DFT results

crystal; symmetry; case; method; remark; result; measured
amorphous Zr36Hf35Ta29 oxide; -; -; r2SCAN+rVV10; a learned potential made the glass; "mass density 7.676 g/cc; elastic modulus 129.425 GPa; average cation coordination number 6.384; average bond length d_avg 2.086 angstrom; formation energy per atom -3.482 eV atom⁻¹"; -
GdAgMg8Hg22Te32; Cm; -; HSE06; -; calculated band gap 0.90 eV; -
Cu3GeS4; Pmn2_1; -; r2SCAN; -; "ratio of absorption cross-section to particle volume for a small sphere suspended in water at wavelengths of 400 to 700 nm 5.4 μm²/μm³; ratio of absorption cross-section to particle volume for a small sphere suspended in water at wavelengths of 700 to 1350 nm 14 μm²/μm³"; -
Mg2Si; Fm-3m; -3.6% uniaxial strain along [001]; TASK; -; calculated band gap 0.46 eV; unstrained Mg2Si (Fm-3m): band gap 0.77 eV (extrapolated to 0 K)
NbO2 (niobium dioxide); C2; temperature: 600 K; r2SCAN; "metallic, and in good metals electrons carry most of the heat; the lattice part leaves out scattering by electrons, so may be too high"; "lattice thermal conductivity κL in the a direction 3.1 W/(m K); κL,b 3.3 W/(m K); lattice thermal conductivity κl in the c direction 2.6 W/(m K)"; -
AgNi2TeO6; P1; -; r2SCAN+U; -; "phonon contribution to the Helmholtz free energy (T = 50 K) 64 meV per atom; phonon contribution to the Helmholtz free energy (T = 100 K) 62 meV per atom; phonon contribution to the Helmholtz free energy (T = 200 K) 53 meV per atom; phonon contribution to the Helmholtz free energy (T = 298 K) 37 meV per atom; phonon contribution to the Helmholtz free energy (T = 600 K) -51 meV per atom; phonon contribution to the Helmholtz free energy (T = 1000 K) -223 meV per atom"; -
BaC2 (barium carbide); C2/c; (31-1) slab, terminated by BaC2 over BaC2, from the bulk band edges; r2SCAN; -; E_vac − E_VBM 4.60 eV; -
Au2AgIn intermetallic; P4/mmm; -; PET-MAD-S 1.6 (machine-learned potential); -; lowest ω_opt(Γ) (< 0 if imaginary) 54.12 cm⁻¹; -
Mg2BeHg3Te6; P3m1; -; r2SCAN; -; "lowest ω_opt(Γ) (< 0 if imaginary) 15.70 cm⁻¹; in-plane (⊥ c) lattice thermal conductivity at 300 K 0.929 W/(m K)"; -
Cs4GeSi3; P-43n; -; HSE06; -; calculated band gap 2.12 eV; -
potassium beryllium tin fluoride (K2Be2SnF8); R-3m; -; r2SCAN; -; "2p-projected electron count per F site in the occupied bands 5.7; F 2p-band center vs. VBM (occupied states) -3.13 eV"; -
copper iron oxide (CuFeO3); R-3; -; r2SCAN; -; volume 9.7 Å³/atom; -
rubidium tin bromide (Rb2SnBr4); Cmmm; -; r2SCAN+rVV10; -; Br 4p-band center vs. VBM (occupied states) -1.90 eV; -
BaNi2In9 intermetallic; P6/mmm; -; r2SCAN+rVV10; -; "degree of elongation of the equilibrium particle shape 1; flatness of the Wulff polyhedron 1.04; average surface energy γ_avg of the Wulff particle 0.69 J m-2; energy of formation for a particle 5 nanometres in size -0.147 eV atom⁻¹; sphericity (Wulff construction) 0.96; proportion of the equilibrium crystal habit covered by {0001} faces 8.3 %"; -
CaSbSe2F; P4/nmm; -; r2SCAN+rVV10; -; "Re(ε) at 633 nm -3.0; imaginary permittivity ε″ at 633 nm 7.6"; -
Sn3Pt2S7Se3; P3m1; -; PET-MAD-S 1.6+D3(BJ) (machine-learned potential); without LO-TO splitting; highest phonon wavenumber at q = 0 (without LO–TO splitting) 356 cm⁻¹; -
HgScNpO6; P312; -; r2SCAN; -; volume 13.9 Å³/atom; -
Ir2RhCu intermetallic; Pmm2; -; WC; -; "electronic DOS in a window of about ±0.2 eV centered on the Fermi energy 1.046 states/eV per atom; ⟨vF⟩ 3.395 10⁵ m/s"; -
Ba4CaMn2MoO12; R3m; -; HSE06; -; calculated band gap 3.34 eV; -
K4GeSe4; P-43n; F_Se, 24i site at (0.1, 0.35, 0.61); r2SCAN+rVV10 with HSE06 band edges; further charges may be stable; "zero-phonon line (ZPL) for hole capture at q = -1 1.80 eV; E_rel (h⁺ capture at q = -1) 0.75 eV; average phonon energy ⟨ħω⟩ for hole trapping at a defect of charge -1 22 meV; lower-bound Huang-Rhys factor for capture of a hole by the defect with charge -1 34.0; ΔEb (classical, nonradiative hole capture, q = -1) 0.37 eV; vertical emission energy for radiative hole capture by the -1 state 1.05 eV"; -
BaAg6Ge2; P4/mmm; -; r2SCAN+rVV10; -; "Drude plasma frequency for E ∥ a 4.97 eV; ωp (E ∥ b) 4.97 eV; plasma frequency ωp along c 5.34 eV; ωp (maximum over directions) 5.34 eV"; -
Ca4BiO(BO3)3; Cm; (010) surface; band alignment in G0W0 (on r2SCAN's bands); "from the mean of two faces 0.4 eV apart; a learned potential puts a cut that couldn't be used 0.28 J/m² lower"; "ionisation energy of the most stable surface (G₀W₀) 6.62 eV; E_vac − E_CBM (G0W0, most stable face) 1.57 eV"; -
CuAlGeSe4; I-4; -; HSE06; -; "calculated min. direct gap 2.09 eV; calculated band gap in the presence of spin-orbit coupling 1.95 eV"; CuAlGeSe4 (tetragonal): band gap 2.34 eV
α-gallium oxyhydroxide; -; -; r2SCAN; -; "average phonon frequency of the Ga atoms 235 cm⁻¹; average phonon frequency of the O atoms 487 cm⁻¹; average phonon frequency of the H atoms 1669 cm⁻¹"; -
strontium nickel niobium oxide (Sr5NiNb36O96); Pm; -; HSE06; -; calculated band gap 3.79 eV; -
niobium rhodium sulfide (Nb2RhS6); C2/m; -; r2SCAN+rVV10; -; "Rh 4d contribution to N(EF) in states per eV per Rh atom 0.56; Nb 4d contribution to N(EF) in states per eV per Nb atom 0.18; S 3p contribution to N(EF) in states per eV per S atom 0.15"; -
Bi2Te3 (bismuth telluride); C2/m; at 1 GPa; LDA; -; electronic DOS in a window of about ±0.2 eV centered on the Fermi energy 0.081 states/eV per atom; -
calcium zinc titanium oxide (CaZn2Ti2O7); Imm2; -; r2SCAN; -; "C11 173 GPa; C12 106 GPa; C13 79.2 GPa; C22 179 GPa; C23 92.7 GPa; C33 145 GPa"; -
Ba4InSn3 intermetallic; Pmm2; -; r2SCAN; -; "C44 12.9 GPa; C55 13.2 GPa; C66 28.7 GPa"; -
Sc6Ni2Zn; Immm; -; r2SCAN; -; heat of formation -0.32 eV atom⁻¹; -
YScPdGa; Amm2; -; r2SCAN; -; "magnitude of CQ(Ga) 33.1 MHz; highest nuclear quadrupole resonance frequency of gallium 16.5 MHz"; -
Sc3CoPt2 intermetallic; P4/mmm; at 12 GPa; r2SCAN; -; "electronic DOS in a window of about ±0.2 eV centered on the Fermi energy 0.378 states/eV per atom; spin polarization P close to the Fermi level 26.94 %"; -